Calculated properties

Crystal & Symmetry & Case & Theory & Remark & Magnetic moment [μB/atom] & experiment \\
\hline
Ti₁₀Si₃B₁₇ & Cmcm & - & r²SCAN & - & 0.0 & - \\
La₁₆Pd₁₅AuSb₃₂ & I4̄2m & - & r²SCAN+rVV10 & - & 0.0 & - \\
Hf₂V₃Ge & P6₃/mmc & - & r²SCAN & - & 0.2 & - \\
Fe₄C₂AsSe & P6̄m2 & - & r²SCAN+rVV10 & - & 0.8 & - \\
UOICl & R3m & - & r²SCAN+rVV10 & - & 0.5 & - \\
MnFe & P6̄m2 & (112̄0) face, 8.5 Å slab & r²SCAN & - & 2.9 & - \\
ilmenite NiTiO3 & R-3 & -1.5% uniaxial strain along [0001] & PBEsol+U & not the ground state & 0.4 & unstrained NiTiO3 (R-3): saturation moment per atom 0.446 μB (in a saturating field, 1.5 K, pulsed-field magnetisation) \\
Mo2Te3Se & R3m & - & r²SCAN+rVV10 & - & 0.0 & - \\
ScHf₃Pt₂ & - & slab model of the (110) surface, thickness ≈ 8 Å, indices referred to the ordered cell, Ti substituted for the outermost Sc & HSE & - & 0.1 & - \\
PuPd₂Si₂ & I4/mmm & (100) face, 6.1 Å slab & GGA-PBEsol & not the ground state & 1.1 & - \\
MoMn₄ & I4/m & - & PBEsol+SOC & doubtful & 2.1 & - \\
CoMnSc2O6 & P21/c & - & r²SCAN+U & - & 0.6 & - \\
CaNiSi2O6 & C2/c & - & r²SCAN+U & - & 0.0 & - \\
Ba₂CoO₄ & P2₁/c & - & r²SCAN+U & - & 0.0 & - \\
TcNi₇ & Fm3̄m & - & r²SCAN & - & 0.8 & - \\
HfTi₂Al₃ & Cmmm & - & r²SCAN & - & 0.0 & - \\